Fe5Si3 (P63/mcm): theory against experiment

Volume. Calculations give 11.12 Å³/atom with CHGNet 0.3.0 (machine-learned potential), 11.33 Å³/atom with r2SCAN+rVV10, 10.96 Å³/atom with PBEsol, 11.36 Å³/atom with PBE, 11.32 Å³/atom with PET-OMat-S (machine-learned potential), 11.42 Å³/atom with r²SCAN and 11.11 Å³/atom with vdW-DF-C09. Experiment gives 11.58 Å³/atom (diffraction).

Lattice constant c. Calculations give 4.621 Å with PBEsol, 4.678 Å with PBE and 4.661 Å with r²SCAN. Experiment gives 4.717 Å (Mn5Si3 type).

Formation energy. Calculations give -0.257 eV/atom with r2SCAN+rVV10, -0.241 eV/atom with r²SCAN, -0.38 eV/atom with PET-OMat-S (machine-learned potential), -0.412 eV/atom with vdW-DF-C09 and -0.384 eV/atom with PBE. In the lab it is -245 kJ/mol, or -0.317 eV/atom (formation enthalpy, 298 K) and -244.8 kJ/mol, or -0.3171 eV/atom (formation enthalpy).

Bulk modulus. Calculations give 180 GPa with r²SCAN. Experiment gives 172 GPa (Synchrotron XRD to 96 GPa).

Density. Calculations give 6.639 g/cm³ with PBE, 6.886 g/cm³ with PBEsol, 6.66 g/cm³ with r2SCAN+rVV10 and 6.61 g/cm³ with r²SCAN. Measurements give 6.474 g/cm³ (X-ray) and 6.55 g/cm³ (hexagonal).

Net moment. Calculations give 1.032 μB/atom with RPBE, 0 μB/atom with r2SCAN+rVV10, 0.904 μB/atom with PW91, 0.921 μB/atom with vdW-DF-C09, 0 μB/atom with r²SCAN, 0.862 μB/atom with LDA, 0.891 μB/atom with PBEsol and 0.947 μB/atom with PBE. Measurements give 0.606 μB (saturation moment per atom, D8_8 (Mn5Si3 type), 0 K).